Task: estimate the r2SCAN meta-GGA result for Hf5Ge2Si3O20 (I-4).
Answer: volume 10 Å³/atom

Q: What does r2SCAN+D3(BJ)-ATM give for tetragonal Ti8Pt (I4/mmm, no. 139)?
A: The volume is 16 Å³/atom.

Q: What does r2SCAN meta-GGA give for hexagonal Re2C (P6_3/mmc, no. 194)?
A: The volume is 12 Å³/atom.

Task: estimate the GGA-PBEsol result for cubic zirconium monophosphide (Fm-3m, no. 225).
Answer: volume 18 Å³/atom
In experiments on it, the volume is 18.30 Å³/atom (diffraction).

Task: estimate the r2SCAN meta-GGA result for In2BP3 (I-4m2) (-1% biaxial strain in the (001) plane).
Answer: volume 20 Å³/atom

Q: What does r2SCAN meta-GGA give for cubic ScZrRhIr (F-43m, no. 216)?
A: The volume is 17 Å³/atom.

Task: estimate the r2SCAN meta-GGA result for orthorhombic ZrRuIrAl (Imm2, no. 44).
Answer: volume 15 Å³/atom

Task: estimate the GGA-PBEsol result for cubic Rh2ZnAl (Fm-3m, no. 225) (+2% strain applied along the [001] axis).
Answer: volume 13 Å³/atom

Task: estimate the HISS result for hexagonal MgNi2Te3 (P6_322, no. 182).
Answer: volume 20 Å³/atom

Task: estimate the r2SCAN+rVV10 result for monoclinic C10H12F6O6 (P2_1/c, no. 14).
Answer: volume 9 Å³/atom

Task: estimate the r2SCAN meta-GGA result for hexagonal BaIrZn (P6_3/mmc, no. 194).
Answer: volume 25 Å³/atom

Q: What does GGA-PBEsol give for monoclinic BaAg2SiS2Te2 (C2, no. 5)?
A: The volume is 26 Å³/atom.

Q: What does HISS give for orthorhombic BAl3N3P (Amm2, no. 38)?
A: The volume is 11 Å³/atom.

Task: estimate the r2SCAN meta-GGA result for trigonal Sc2GaF9 (P-3m1, no. 164).
Answer: volume 15 Å³/atom

Q: What does r2SCANh give for Bi7Cd16GaSb8O48 (R3)?
A: The volume is 13 Å³/atom.

Task: estimate the r2SCAN meta-GGA result for tetragonal SrZn4Ge3 (P4/mmm, no. 123).
Answer: volume 19 Å³/atom

Task: estimate the r2SCAN meta-GGA result for hexagonal YNiSi (P-6m2, no. 187).
Answer: volume 18 Å³/atom

Q: What does PET-OMAD-S (machine-learned potential) give for Sr2Cu2Zn (Immm)?
A: The volume is 23 Å³/atom.

Task: estimate the MACE-MPA-0 (machine-learned potential) result for PbSb2O6-type strontium metaantimonate.
Answer: volume 15 Å³/atom
Experimentally, it has a volume of 14.35 Å³/atom (294 K, diffraction).

Task: estimate the r2SCAN meta-GGA result for tetragonal Na4Li2(O2)(SO4)2 (I4/mmm, no. 139).
Answer: volume 12 Å³/atom

Task: estimate the r2SCAN meta-GGA result for CsSnBr3 (R-3c).
Answer: volume 39 Å³/atom

Task: estimate the r2SCAN+rVV10 result for Bi3Se2S (P-3m1).
Answer: volume 29 Å³/atom

Task: estimate the r2SCAN meta-GGA result for Sr4Te3S (Pm-3m) (-1% uniaxial strain along [001]).
Answer: volume 35 Å³/atom

Task: estimate the r2SCAN meta-GGA result for monoclinic BaPt2SnSb (P2_1/m, no. 11).
Answer: volume 24 Å³/atom

Task: estimate the PET-OMat-S (machine-learned potential) result for tetragonal ZrSc3Fe2Pd2 (I4mm, no. 107).
Answer: volume 17 Å³/atom

Q: What does GGA-PBEsol give for D022 CrNi3?
A: The volume is 11 Å³/atom.

Task: estimate the optB88-vdW result for hexagonal molybdenum dinitride (P6_422, no. 181).
Answer: volume 21 Å³/atom

Q: What does r2SCAN meta-GGA give for triclinic RbNdNb2O6 (P-1, no. 2) (without spin polarization)?
A: The volume is 17 Å³/atom.

Q: What does r2SCAN+rVV10 give for Fr2LiYBr6 (Fm-3m)?
A: The volume is 34 Å³/atom.

Task: estimate the r2SCAN meta-GGA result for C15 YbIr2.
Answer: volume 18 Å³/atom
In experiments on it, the volume is 17.37 Å³/atom (diffraction).

Task: estimate the BLYP result for galaxite (manganese aluminum oxide).
Answer: volume 10 Å³/atom

Q: What does r2SCAN meta-GGA give for triclinic Ag4Au5Ga (P-1, no. 2)?
A: The volume is 17 Å³/atom.